{"formula": "MnV2HPb2O9 (P21/m, Z = 2, 293 K, diffraction)", "source": "experimental", "unit-cell volume [Å³]": 387.3}
{"formula": "YMnO3 (orthorhombic perovskite, Pnma, Z = 4, powder, Pbnm setting)", "source": "experimental", "unit-cell volume [Å³]": 226.5}
{"formula": "C7H8N2OS2 (P-1, Z = 2, 294 K, diffraction)", "source": "experimental", "unit-cell volume [Å³]": 459.2}
{"formula": "Ca3Fe2Si3O12 (Ia-3d, 160 atoms per cell, diffraction)", "source": "experimental", "unit-cell volume [Å³]": 1753}